GGA-PBEsol run on ordered Ta0.5Nb0.5C (space group P-6m2, No. 187) (remark: without LO-TO splitting) finished: highest-frequency Γ mode without LO–TO splitting = 693 cm⁻¹
r²SCAN run on KNi4Se4 (space group Cmmm) finished: mass per unit volume = 4.88 g cm⁻³, ΔE vs. competing phases = 40 meV per atom, cohesion energy = 3.77 eV per atom, density of states at the Fermi level = 0.62 per eV per atom
r2SCAN, for the best-conducting or the mean polarisation run on BaThPd2P2 (space group P63/mmc) finished: photon energy at which the interband ε2 reaches 1 for the best-conducting or the mean polarization = 0.40 eV
r²SCAN run on BaY2Si3O10 (space group P21/m, No. 11) finished: E_form = -3.44 eV per atom
r²SCAN run on MgAu2Sn3 (space group P-4m2, No. 115) finished: magnetic moment = 0.00 μB/atom
PBEsol+DMFT at 600 K with a fixed double counting, paramagnetic run on YCo4In (space group F-43m, No. 216), double counting: fixed, kelvin: 600 finished: DMFT-calculated electronic gap of the paramagnet = 0.0 eV, effective mass enhancement from dynamical mean-field theory = 2.3, DMFT electronic specific heat coefficient per formula unit = 89.1 mJ/(mol K²), largest PM-state long-lived site magnetic moment along one axis calculated with DMFT = 0.7 μ_B, largest DMFT instantaneous local moment m_inst along the spin quantisation axis = 1.57 μ_B
RPBE+D3 run on CsAu (space group Pm-3m, No. 221), +2.4% biaxial strain in the (110) plane, other dimensions held finished: hole effective mass (harmonic mean over directions) = 0.352 m_0, E(ε) − E(0) = 2.160 meV per atom, mean biaxial stress (tension positive) = 0.321 GPa
GGA-PBEsol run on LiMoAlSi (space group P4/nmm, No. 129) finished: magnetic moment = 0.00 μB/atom
r²SCAN run on La2AgRuO6 (space group P21/c, No. 14) finished: mass per unit volume = 7.01 g cm⁻³, ΔE vs. competing phases = 10 meV per atom, cohesion energy = 5.75 eV per atom
GGA-PBEsol run on γ-TiAl (space group P4/mmm), -1.5% biaxial strain in the (001) plane finished: min. optical phonon freq. at Γ (imag. as negative) = 267.9 cm⁻¹
r²SCAN run on AgZn2InS4 (space group I-42m, No. 121) finished: calculated smallest direct gap = 1.52 eV
r²SCAN run on Ti2Sb (space group I4/mmm, No. 139) finished: maximum atomic magnetic moment μ_max = 0.58 μ_B, saturation magnetization = 0.00 T, unsigned degree of spin polarisation at EF = 0.0 %, energy of the lowest non-ferromagnetic order relative to the ferromagnetic state = -14 meV per magnetic atom
r2SCAN+rVV10 run on Rb2PdS2 (space group Immm, No. 71) finished: magnetic moment = 0.00 μB/atom
r²SCAN run on AgAsP2S6 (space group P21) finished: E_form = -0.23 eV per atom
WC run on rock-salt ZnO (space group Fm-3m), at 6 GPa finished: conduction-band effective mass = 0.20 m_0; vs measured: ZnO (P63mc) at ambient pressure: electron mass = 0.3 m_e
r2SCAN+rVV10 run on ScNb2Al (space group F-43m, No. 216) finished: mass per unit volume = 5.84 g cm⁻³, cohesion energy = 5.49 eV per atom, density of states at the Fermi level = 0.932 per eV per atom